Ba2CoCl6 (P21/c) | r²SCAN+U+rVV10 | mean Bader charge on barium atoms 1.62 e | mean Bader charge on cobalt atoms 1.28 e | mean Bader charge on chlorine atoms -0.75 e
cubic SrTiO₃(110)/cubic Mg₂Sn(110) junction | r²SCAN+rVV10 with HSE06 band edges | valence band step from Mg₂Sn to SrTiO₃ -3.48 eV | conduction band step from Mg₂Sn to SrTiO₃ -0.183 eV
triclinic CsHS₂O₇ (P1̄) | HSE06 | lattice parameter along the a axis 5.500 Å | b 8.172 Å | unit-cell edge length c 9.063 Å | volumetric mass density 2.724 g/cm³ | average nearest-neighbor distance 1.525 Å | closest atom–atom distance 1.012 Å; vs experimental value: a = 5.376, b = 7.847, c = 8.679 Å (crystal structure determination, on the paper's own axes)
AgP2BiSe6 (R-3), sheet, 2 layers | LDA | computed direct gap E_g,dir 1.416 eV; vs experimental value: AgP2BiSe6 (R-3): smallest direct gap = 1.67 eV (at 20 K, by thermoreflectance, on a thin flake)
Heusler Pd₂HfSn (Fm3̄m) | r2SCAN | frequency of the strongest Raman-active phonon 91 cm^-1
tetragonal Ti₆CuZn (P4/mmm) | r2SCAN | occupation n_3d per Ti atom 3.0 | normalized first moment of the occupied Ti 3d projected density of states about E_F -1.13 eV | occupation n_3d per Cu atom 9.6 | normalized first moment of the occupied Cu 3d projected density of states about E_F -3.19 eV | occupation n_3d per Zn atom 9.9 | normalized first moment of the occupied Zn 3d projected density of states about E_F -6.90 eV
(1 1 0) tetragonal RbSrNb₂O₆ surface (P4/mmm) | r²SCAN+rVV10 | surface energy 1.22 J/m2
monoclinic Cu₂HgGeTeS₃ (Cm) | r2SCAN | atomic volume 21.9 Å3/atom
La2MoSiO8 (P21/c) | r2SCAN | zz component of the Mo electric-field-gradient tensor in its principal axis system 7.41 ×10²¹ V/m² | (V_xx − V_yy)/V_zz at the Mo site 0.50 | magnitude of the Mo quadrupole coupling constant 3.94 MHz | highest Mo NQR frequency 1.13 MHz | zz component of the Si electric-field-gradient tensor in its principal axis system 1.57 ×10²¹ V/m² | (V_xx − V_yy)/V_zz at the Si site 0.18
interface of InAlAs (81.25% In) with In₀.₈₁₂₅Al₀.₁₈₇₅As₀.₀₆₂₅P₀.₉₃₇₅, pseudomorphic on In₀.₇₅Al₀.₂₅As(001) | HSE06 + spin-orbit coupling | conduction band step from In₀.₈₁₂₅Al₀.₁₈₇₅As to In₀.₈₁₂₅Al₀.₁₈₇₅As₀.₀₆₂₅P₀.₉₃₇₅ 0.425 eV | valence band step from In₀.₈₁₂₅Al₀.₁₈₇₅As₀.₀₆₂₅P₀.₉₃₇₅ to In₀.₈₁₂₅Al₀.₁₈₇₅As 0.284 eV | computed bandgap of In₀.₈₁₂₅Al₀.₁₈₇₅As 0.723 eV | computed bandgap of In₀.₈₁₂₅Al₀.₁₈₇₅As₀.₀₆₂₅P₀.₉₃₇₅ 1.43 eV
Fd-3m MgAl2O4(100) on Pm-3m SrTiO3(110), fit 3 | r²SCAN+rVV10 | minimum interfacial distance 1.75 Å
Au2TiAl (P4/mmm) | r2SCAN | reflectivity for light of wavelength 450 nm 53 % | reflectivity for light of wavelength 550 nm 54 % | reflectivity for light of wavelength 633 nm 51 % | reflectivity for light of wavelength 650 nm 51 %
Be4Si2O7(OH)2 (Cmc21), holes | r²SCAN + spin-orbit coupling | (S²σ/τ)_max at T = 300 K 13 ×10¹⁰ W/(m K² s) | (S²σ/τ)_max at T = 600 K 17 ×10¹⁰ W/(m K² s) | (S²σ/τ)_max at T = 900 K 18 ×10¹⁰ W/(m K² s)
monoclinic ordered Sr₂Zn₀.₅Cd₀.₅Bi₂ (Cm), +2.4% biaxial strain in the (001) plane | TASK | computed bandgap 0.71 eV
orthorhombic Ta₂PtPd (Cmmm), +1.5% biaxial strain in the (001) plane | HSEsol | lowest q = 0 optical phonon frequency ν_opt (minus sign if imaginary) 56.23 cm^-1
monoclinic Hg₃Zn₃Se₄Te₂ (Cm) | r2SCAN | lowest q = 0 optical phonon frequency ν_opt (minus sign if imaginary) 17.70 cm^-1
triclinic Li₂MnV(PO₄)₂F₂ (P1̄) | r²SCAN+U | electron density-of-states effective mass 20 m_e | CB effective density of states at 300 K 2.3e+21 per cm³ | splitting between the lowest CB and the next like-spin CB 0.65 eV | valence-band hole effective mass 5.0 m_e | density-of-states mass m_d* for holes 6.1 m_e | effective DOS N_v (T = 300 K) 3.8e+20 per cm³
amorphous Ge20Sb7S50Te23 | r²SCAN+rVV10 (remark: a learned potential made the glass) | harmonic c_V at 500 K 0.352 J/g·K | harmonic c_V at 600 K 0.356 J/g·K
rock-salt YS (Fm-3m) | r2SCAN | Re ε_r at 633 nm wavelength -7.7 | dielectric loss factor ε″ at 633 nm wavelength 1.6
cubic NiAl(111)/orthorhombic TaVO₅(010) Schottky contact | r²SCAN+rVV10 with HSE06 band edges (remark: this method failed a lab check: a barrier's change between two metals on one substrate) | Schottky barrier to the conduction band 0.03 eV | Schottky barrier to the valence band 3.47 eV
Ba2InPuO6 (P-1) | r2SCAN | formation energy relative to the convex hull 0.0 meV/atom | cohesive energy E_c 5.54 eV per atom | volumetric mass density 7.78 g/cm³ | formation energy per atom including spin-orbit coupling -2.905 eV per atom
rhombohedral Mn₂Fe₃W(PO₄)₆ (R3) | HSE06 | largest unsigned sphere-projected magnetic moment among manganese sites 4.34 Bohr magnetons | largest unsigned sphere-projected magnetic moment among iron sites 4.07 Bohr magnetons | largest unsigned sphere-projected magnetic moment among tungsten sites 0.42 Bohr magnetons
monoclinic Y₂CrNiSi₂C (Cm) | r2SCAN | B_0 125 GPa
rock-salt CeN | r²SCAN0 | computed bandgap 1.63 eV; vs experimental value: band gap = 0 eV (a metal, no gap)